Calculated properties

TaTe [P63/m]
functional: optB86b-vdW
atomic volume: 28 A^3/atom

CaVP2Se6 [P-1]
functional: r2SCAN+rVV10
atomic volume: 25 A^3/atom

tetragonal BaTe$_{4}$Tl$_{2}$ [P4/nbm]
functional: r2SCAN meta-GGA
atomic volume: 39 A^3/atom

orthorhombic Al$_{4}$Cu$_{7}$Y$_{2}$Zr$_{2}$ [Cmm2]
functional: r2SCAN meta-GGA
atomic volume: 16 A^3/atom

tetragonal BaCdSb$_{2}$ [I4/mmm]
functional: r2SCAN meta-GGA
atomic volume: 32 A^3/atom

Al2Rh [P4/mmm]
functional: DFT (PBE)
atomic volume: 17 A^3/atom

triclinic MgO$_{4}$W [P-1]
functional: r2SCAN meta-GGA
atomic volume: 13 A^3/atom
expt.: MgO4W (P2/c): volume 10.98 Å³/atom (diffraction)

orthorhombic CuGaSSe [I2$_{1}$2$_{1}$2$_{1}$]
functional: r2SCAN meta-GGA
atomic volume: 20 A^3/atom

V2O4·H2O [Fmm2]
functional: r2SCAN+U
atomic volume: 12 A^3/atom

cotunnite-type O$_{2}$Ti
functional: r2SCANh
atomic volume: 8 A^3/atom
expt.: O2Ti (P42/mnm): volume 10.41 Å³/atom (diffraction)

rutile O$_{2}$Pb
functional: DFT-LDA
atomic volume: 14 A^3/atom
expt.: volume 13.87 Å³/atom (diffraction)

hexagonal Ir$_{3}$Lu$_{5}$ [P6$_{3}$/mcm]
functional: DFT (PBE)
atomic volume: 22 A^3/atom

Li3Pd2Pt [P-3m1]
functional: r2SCAN meta-GGA
atomic volume: 14 A^3/atom

fcc Pt, external pressure of 10 GPa
functional: SevenNet-0 (machine-learned potential)
atomic volume: 15 A^3/atom
expt.: Pt (Fm-3m) at ambient pressure: volume 15.08 Å³/atom (diffraction)

tetragonal Al$_{2}$TaTi [P4/mmm]
functional: r2SCAN meta-GGA
atomic volume: 16 A^3/atom

orthorhombic AsBa$_{2}$NSr [Cmcm]
functional: HSE06 hybrid DFT
atomic volume: 29 A^3/atom

monoclinic Cl$_{2}$InS$_{2}$Sc [P2/c]
functional: r2SCAN meta-GGA
atomic volume: 25 A^3/atom

monoclinic Po$_{4}$Sc$_{2}$Sr [P2/c]
functional: r2SCAN+rVV10
atomic volume: 36 A^3/atom

orthorhombic BaO$_{2}$Pd [Cmcm]
functional: r2SCAN meta-GGA
atomic volume: 19 A^3/atom

Cd5Zn2SSe6 [R3m], +1.5% biaxial strain in the (10-10) plane
functional: DFT (PBEsol)
atomic volume: 26 A^3/atom

orthorhombic CuSSe [Pmn2$_{1}$]
functional: r2SCAN meta-GGA
atomic volume: 18 A^3/atom

monoclinic BrPoRh [C2/m]
functional: r2SCAN+rVV10
atomic volume: 26 A^3/atom

orthorhombic NaO$_{3}$Ta [Cmcm]
functional: r2SCAN meta-GGA
atomic volume: 12 A^3/atom
expt.: NaO3Ta (Pnma): volume 11.74 Å³/atom (diffraction)

half-Heusler InLiSn
functional: DFT (PBEsol)
atomic volume: 25 A^3/atom
expt.: volume 24.80 Å³/atom (diffraction)

pyrargyrite (Ag$_{3}$S$_{3}$Sb)
functional: r2SCAN+rVV10
atomic volume: 22 A^3/atom
expt.: volume 21.94 Å³/atom (diffraction)

tetragonal ordered Ga$_{0.5}$Al$_{0.5}$N [P4/mmm], external pressure of 10 GPa
functional: DFT (PBEsol)
atomic volume: 9 A^3/atom

orthorhombic F$_{6}$MoV [Imma]
functional: r2SCAN+U
atomic volume: 19 A^3/atom

zinc-blende Sn$_{0.5}$Ge$_{0.5}$, (001) biaxial strain, ε = -0.8%
functional: r2SCAN+D3(BJ)
atomic volume: 28 A^3/atom

rhombohedral Ca$_{3}$S$_{4}$Sn [R3m]
functional: r2SCAN+rVV10
atomic volume: 23 A^3/atom

NdMnO3 [Pnma]
functional: r2SCAN meta-GGA
atomic volume: 12 A^3/atom
expt.: volume 11.90 Å³/atom (diffraction)

CsTlHfO3 [C2/m, No. 12]
functional: r2SCAN meta-GGA
atomic volume: 22 A^3/atom

tetragonal C$_{4}$N$_{4}$PtZn [P4/nmm]
functional: r2SCAN meta-GGA
atomic volume: 18 A^3/atom